Simulation summary

[MACE-MPA-0 (machine-learned potential)] Ta3W2Ti (Cmm2): volume = 17 Å³/atom
[r²SCAN] tetragonal Al1 Sb4 Sn1 Zr10 (I422, #97): mean Bader basin volume (Zr) = 17.9 Å³, mean Bader basin volume (Al) = 19.9 Å³, mean Bader basin volume (Sn) = 28.7 Å³, mean Bader basin volume (Sb) = 30.6 Å³
[r²SCAN] orthorhombic Ag1 Ga2 Sr2 (Amm2, #38): reflectance (450 nm) = 44 %, reflectance (550 nm) = 44 %, reflectance (633 nm) = 58 %, reflectance (650 nm) = 59 %
[r²SCAN] SrRh2Cu4 (I4/mmm): interband ε2 (3 eV) = 12, interband ε2 (5 eV) = 5.4
[HSE06 with spin–orbit coupling] orthorhombic ordered SnSe₀.₅S₀.₅ (Pmn2₁, #31): undoped conductivity over relaxation time (a, 600 K) = 0.00061 ×10¹⁸ per Ω m s, undoped conductivity over relaxation time (a, 900 K) = 0.027 ×10¹⁸ per Ω m s, undoped conductivity over relaxation time (b, 600 K) = 0.00016 ×10¹⁸ per Ω m s, undoped conductivity over relaxation time (b, 900 K) = 0.0096 ×10¹⁸ per Ω m s, undoped conductivity over relaxation time (c, 600 K) = 0.00047 ×10¹⁸ per Ω m s, undoped conductivity over relaxation time (c, 900 K) = 0.020 ×10¹⁸ per Ω m s
[revTPSS] tetragonal Bi1 Mn2 Pd12 Sb1 (I4/mmm, #139), magnetic ordering: ferromagnetic: net moment = 0.6 μB/atom
[r2SCAN+rVV10] rhombohedral K4 Pu3 S8 Sb1 (R3̄m, #166): band centre from the valence band top (filled shells, Sb 5s) = -8.22 eV, electrons per atom (filled shells, Sb 5p) = 2.2, electrons per atom (filled shells, S 3p) = 4.8, band centre from the valence band top (filled shells, S 3p) = -2.88 eV
[r²SCAN] trigonal F6 K1 Rb1 Ru1 (P312, #149): magnetisation = 0.13 T
[r2SCAN with HSE06 band edges] interface between C₄₉-TiSi₂ and Si (111), with Ir segregated at the interface (remark: this method failed its lab check): electron barrier = 0.63 eV, hole barrier = 0.49 eV
[r2SCAN+rVV10] orthorhombic Pb1 Rh2 Sn3 (Fmm2, #42): energy of formation = -0.3 eV/atom
[r2SCAN+U+rVV10] triclinic Br6 Cl2 Fe2 In1 (P1, #1): mean electron mass = 9.50 m_e
[vdW-DF2] cubic CsPbCl₃: elastic constant C33 = 50.8 GPa, elastic constant C44 = 4.9 GPa, elastic constant C66 = 4.9 GPa; vs experiment: C44 5.04 GPa (by ultrasound)
[r²SCAN] hexagonal Ru3 Si2 Th1 (P6/mmm, #191): energy of formation = -0.8 eV/atom
[r²SCAN] orthorhombic Ag1 Cs1 O2 (Cmcm, #63): mean electron mass = 2.30 m_e
[r2SCAN with HSE06 band edges] tetragonal As1 Cu1 Ga2 S2 (I4̄m2, #119), Si dopant on a Ga site: unpaired electrons (charge +1) = 0.00, unpaired electrons (charge 0) = 1
[HSE06] Al1 N1, Sn dopant on an Al site (remark: shallow levels aren't counted): highest stable charge = 1 e, lowest stable charge = -1 e
[r2SCAN+rVV10] CsCdScSe3 (P21/m): hole mass (at 7° from [101]) = 0.61 m_e, hole mass (along b) = 1.1 m_e, hole mass (along [10−1]) = 3.5 m_e
[r²SCAN] Au6ZnAl2 (Fmmm): unscreened plasma energy of free electrons = 8.19 eV, plasmonic quality −ε1/ε2 at 633 nm = 1.5, sunlight absorbed by an opaque piece = 21 %, daylight through a 10 nm film = 29 %, width of hyperbolic range = 0.00 eV, mean interband ε2 from 800 to 2500 nm = 29
[HSE06+BSE] alpha-AgAlO₂, +1.6% equibiaxial strain in (0001), other strain components zero: binding energy of the lowest direct exciton = 0.444 eV, energy of the lowest bright exciton = 3.903 eV, refractive index at 589 nm with excitons = 2.468
[r2SCAN+rVV10] monoclinic In1 S1 Sb1 (C2/m, #12): isochoric specific heat at 298 K = 0.263 J/(g K)
[r2SCAN and r2SCAN+rVV10] rhombohedral Te (R3̄, #148): static permittivity = 52; vs experiment: Te (trigonal, P3121): static permittivity 39.5
[r²SCAN] cubic C1 In2 La6 O1 (Fm3̄m, #225): unscreened plasma energy of free electrons = 3.03 eV, lowest plasmon = 8.87 eV, plasmonic quality −ε1/ε2 at 633 nm = 0.22, sunlight absorbed by an opaque piece = 47 %, daylight through a 10 nm film = 31 %, mean interband ε2 from 800 to 2500 nm = 23
[r2SCAN+rVV10 with HSE06 band edges] herzenbergite (SnS), Li dopant on a Sn site: transition level above valence band (0/-1) = 0.01 eV, transition level below conduction band (0/-1) = 1.17 eV
[HSE06] orthorhombic Ca2 Cu2 Sn1 (Cmmm, #65), at the lattice parameters of Y₂Cu₂Sn: lowest optical phonon at the zone centre (negative if imaginary) = 90.43 cm⁻¹